Computed values

formula; symmetry; system; theory; remark; result; experiment
Ca2PtGaO6 (calcium platinum gallium oxide); P21/c, no. 14; at 600 K; r2SCAN meta-GGA; "metallic, and in good metals electrons carry most of the heat; the lattice part leaves out scattering by electrons, so may be too high"; "a-axis lattice thermal conductivity 3.1 W m⁻¹ K⁻¹; κ_L along b 3.1 W m⁻¹ K⁻¹; lattice part of the thermal conductivity along c 3.4 W m⁻¹ K⁻¹"; -
GdScS3 (gadolinium scandium sulfide); Pnma, no. 62; at 600 K; r2SCAN meta-GGA; -; "phonon thermal conductivity 1.2 W m⁻¹ K⁻¹; phonon thermal conductivity of the isotopically pure crystal 1.2 W m⁻¹ K⁻¹; lattice contribution to the thermal conductivity with 100 nm grains 1.0 W m⁻¹ K⁻¹; lattice contribution to the thermal diffusivity 0.62 mm²/s; C_V/V 1.88 MJ/(m³ K); anharmonic phonon line width in % of frequency (heat-capacity-weighted average) 5.3"; -
CoGa2TiO6 (cobalt gallium titanium oxide); R3, no. 146; at 600 K; r²SCAN+U; -; "phonon thermal conductivity 3.7 W m⁻¹ K⁻¹; phonon thermal conductivity of the isotopically pure crystal 3.8 W m⁻¹ K⁻¹; lattice contribution to the thermal conductivity with 100 nm grains 3.1 W m⁻¹ K⁻¹; lattice contribution to the thermal diffusivity 0.98 mm²/s; C_V/V 3.83 MJ/(m³ K); anharmonic phonon line width in % of frequency (heat-capacity-weighted average) 6.1"; -
Nb2FeNiSn2 intermetallic; I-42d, no. 122; at 300 K; r2SCAN meta-GGA; -; "phonon thermal conductivity 17 W m⁻¹ K⁻¹; phonon thermal conductivity of the isotopically pure crystal 17 W m⁻¹ K⁻¹; lattice contribution to the thermal conductivity with 100 nm grains 10 W m⁻¹ K⁻¹; lattice contribution to the thermal diffusivity 7.8 mm²/s; C_V/V 2.18 MJ/(m³ K); anharmonic phonon line width in % of frequency (heat-capacity-weighted average) 0.61"; -
MoTe2 (molybdenum telluride); P-6m2, no. 187; at 300 K; r²SCAN+rVV10; -; "phonon thermal conductivity 18 W m⁻¹ K⁻¹; phonon thermal conductivity of the isotopically pure crystal 19 W m⁻¹ K⁻¹; lattice contribution to the thermal conductivity with 100 nm grains 8.6 W m⁻¹ K⁻¹; lattice contribution to the thermal diffusivity 12 mm²/s; C_V/V 1.50 MJ/(m³ K); anharmonic phonon line width in % of frequency (heat-capacity-weighted average) 0.41"; MoTe2 (P63/mmc): thermal conductivity 2.5 W/(m K) (single crystal, along c, 300 K, TDTR)
La2YSbO7; Imma, no. 74; at 300 K; r2SCAN meta-GGA; -; "a-axis lattice thermal conductivity 2.4 W m⁻¹ K⁻¹; κ_L along b 2.9 W m⁻¹ K⁻¹; lattice part of the thermal conductivity along c 2.5 W m⁻¹ K⁻¹"; -
PdPtS2; Pmna; at 300 K; r2SCAN meta-GGA; -; "phonon thermal conductivity 41 W m⁻¹ K⁻¹; phonon thermal conductivity of the isotopically pure crystal 43 W m⁻¹ K⁻¹; lattice contribution to the thermal conductivity with 100 nm grains 16 W m⁻¹ K⁻¹; lattice contribution to the thermal diffusivity 21 mm²/s; C_V/V 1.93 MJ/(m³ K); anharmonic phonon line width in % of frequency (heat-capacity-weighted average) 0.31"; -
BaTb2NiO5; Immm; at 300 K; r²SCAN+U; -; "phonon thermal conductivity 3.3 W m⁻¹ K⁻¹; phonon thermal conductivity of the isotopically pure crystal 3.3 W m⁻¹ K⁻¹; lattice contribution to the thermal conductivity with 100 nm grains 2.7 W m⁻¹ K⁻¹; lattice contribution to the thermal diffusivity 1.3 mm²/s; C_V/V 2.52 MJ/(m³ K); anharmonic phonon line width in % of frequency (heat-capacity-weighted average) 4.5"; -
LaCoSeO6; P312; at 300 K; r²SCAN+U; -; "phonon thermal conductivity 10 W m⁻¹ K⁻¹; phonon thermal conductivity of the isotopically pure crystal 10 W m⁻¹ K⁻¹; lattice contribution to the thermal conductivity with 100 nm grains 7.1 W m⁻¹ K⁻¹; lattice contribution to the thermal diffusivity 4.1 mm²/s; C_V/V 2.45 MJ/(m³ K); anharmonic phonon line width in % of frequency (heat-capacity-weighted average) 0.87"; -
Ge2P2S6; P21/c; at 600 K; r2SCAN meta-GGA; -; "phonon thermal conductivity 0.91 W m⁻¹ K⁻¹; phonon thermal conductivity of the isotopically pure crystal 0.91 W m⁻¹ K⁻¹; lattice contribution to the thermal conductivity with 100 nm grains 0.78 W m⁻¹ K⁻¹; lattice contribution to the thermal diffusivity 0.53 mm²/s; C_V/V 1.72 MJ/(m³ K); anharmonic phonon line width in % of frequency (heat-capacity-weighted average) 5.5"; -
M-ErTaO4; -; at 600 K; r2SCAN meta-GGA; -; "a-axis lattice thermal conductivity 3.7 W m⁻¹ K⁻¹; κ_L along b 2.5 W m⁻¹ K⁻¹; lattice part of the thermal conductivity along c 3.6 W m⁻¹ K⁻¹"; -
CoFeS2 (cobalt iron sulfide); Aem2, no. 39; at 600 K; r²SCAN+rVV10; -; "a-axis lattice thermal conductivity 5.2 W m⁻¹ K⁻¹; κ_L along b 5.1 W m⁻¹ K⁻¹; lattice part of the thermal conductivity along c 1.1 W m⁻¹ K⁻¹"; -
Ca3Ga2P4 (calcium gallium phosphide); Pnnm, no. 58; at 300 K; r2SCAN meta-GGA; -; "phonon thermal conductivity 3.6 W m⁻¹ K⁻¹; phonon thermal conductivity of the isotopically pure crystal 3.7 W m⁻¹ K⁻¹; lattice contribution to the thermal conductivity with 100 nm grains 2.5 W m⁻¹ K⁻¹; lattice contribution to the thermal diffusivity 2.1 mm²/s; C_V/V 1.71 MJ/(m³ K); anharmonic phonon line width in % of frequency (heat-capacity-weighted average) 1.6"; -
CuFeAlO4 (copper iron aluminum oxide); P21, no. 4; at 300 K; r²SCAN+U; -; "phonon thermal conductivity 7.5 W m⁻¹ K⁻¹; phonon thermal conductivity of the isotopically pure crystal 7.5 W m⁻¹ K⁻¹; lattice contribution to the thermal conductivity with 100 nm grains 4.3 W m⁻¹ K⁻¹; lattice contribution to the thermal diffusivity 2.4 mm²/s; C_V/V 3.09 MJ/(m³ K); anharmonic phonon line width in % of frequency (heat-capacity-weighted average) 2.2"; -
Mg14NiVO16 (magnesium nickel vanadium oxide); P4/mmm, no. 123; at 600 K; r²SCAN+U; -; "phonon thermal conductivity 15 W m⁻¹ K⁻¹; phonon thermal conductivity of the isotopically pure crystal 16 W m⁻¹ K⁻¹; lattice contribution to the thermal conductivity with 100 nm grains 8.9 W m⁻¹ K⁻¹; lattice contribution to the thermal diffusivity 3.8 mm²/s; C_V/V 4.10 MJ/(m³ K); anharmonic phonon line width in % of frequency (heat-capacity-weighted average) 2.0"; -
ordered Sn0.5Ge0.5Se; Pmc21, no. 26; at 300 K; r²SCAN+rVV10; -; "a-axis lattice thermal conductivity 3.4 W m⁻¹ K⁻¹; κ_L along b 1.5 W m⁻¹ K⁻¹; lattice part of the thermal conductivity along c 1.0 W m⁻¹ K⁻¹"; -
HfOS; P213, no. 198; at 600 K; r2SCAN meta-GGA; -; "phonon thermal conductivity 4.3 W m⁻¹ K⁻¹; phonon thermal conductivity of the isotopically pure crystal 4.3 W m⁻¹ K⁻¹; lattice contribution to the thermal conductivity with 100 nm grains 3.2 W m⁻¹ K⁻¹; lattice contribution to the thermal diffusivity 1.7 mm²/s; C_V/V 2.57 MJ/(m³ K); anharmonic phonon line width in % of frequency (heat-capacity-weighted average) 1.8"; -
Sr2Ti7O16 (strontium titanium oxide); R-3, no. 148; at 300 K; r2SCAN meta-GGA; -; "a-axis lattice thermal conductivity 2.1 W m⁻¹ K⁻¹; κ_L along b 2.1 W m⁻¹ K⁻¹; lattice part of the thermal conductivity along c 2.9 W m⁻¹ K⁻¹"; -
Sr3Si2B6O16; P-1; at 300 K; r2SCAN meta-GGA; -; "phonon thermal conductivity 4.8 W m⁻¹ K⁻¹; phonon thermal conductivity of the isotopically pure crystal 4.8 W m⁻¹ K⁻¹; lattice contribution to the thermal conductivity with 100 nm grains 3.5 W m⁻¹ K⁻¹; lattice contribution to the thermal diffusivity 2.1 mm²/s; C_V/V 2.26 MJ/(m³ K); anharmonic phonon line width in % of frequency (heat-capacity-weighted average) 1.3"; -
chalcopyrite AgGaS2; I-42d; at 300 K; r2SCAN meta-GGA; -; "a-axis lattice thermal conductivity 1.1 W m⁻¹ K⁻¹; κ_L along b 1.1 W m⁻¹ K⁻¹; lattice part of the thermal conductivity along c 0.95 W m⁻¹ K⁻¹"; thermal conductivity 1.5 W/(m K) (in the basal plane, 293 K), thermal conductivity 1.4 W/(m K) (along c, 300 K)
La3VO6 (lanthanum vanadium oxide); Cmc21, no. 36; at 300 K; r²SCAN+U; -; "a-axis lattice thermal conductivity 2.6 W m⁻¹ K⁻¹; κ_L along b 2.1 W m⁻¹ K⁻¹; lattice part of the thermal conductivity along c 3.4 W m⁻¹ K⁻¹"; -
KLaS2 (potassium lanthanum sulfide); R-3m, no. 166; at 600 K; r²SCAN+rVV10; -; "a-axis lattice thermal conductivity 2.4 W m⁻¹ K⁻¹; κ_L along b 2.4 W m⁻¹ K⁻¹; lattice part of the thermal conductivity along c 1.1 W m⁻¹ K⁻¹"; -
AgCuCdGeSe4; I-4; at 300 K; r²SCAN+rVV10; -; "phonon thermal conductivity 1.1 W m⁻¹ K⁻¹; phonon thermal conductivity of the isotopically pure crystal 1.1 W m⁻¹ K⁻¹; lattice contribution to the thermal conductivity with 100 nm grains 0.79 W m⁻¹ K⁻¹; lattice contribution to the thermal diffusivity 0.65 mm²/s; C_V/V 1.63 MJ/(m³ K); anharmonic phonon line width in % of frequency (heat-capacity-weighted average) 4.8"; -
4H-AlN; P63mc; at 300 K; r2SCAN meta-GGA; -; "phonon thermal conductivity 240 W m⁻¹ K⁻¹; phonon thermal conductivity of the isotopically pure crystal 240 W m⁻¹ K⁻¹; lattice contribution to the thermal conductivity with 100 nm grains 85 W m⁻¹ K⁻¹; lattice contribution to the thermal diffusivity 100 mm²/s; C_V/V 2.38 MJ/(m³ K); anharmonic phonon line width in % of frequency (heat-capacity-weighted average) 0.18"; AlN (wurtzite, P63mc): thermal conductivity 2.5 W/(cm K) (single crystal, 300 K)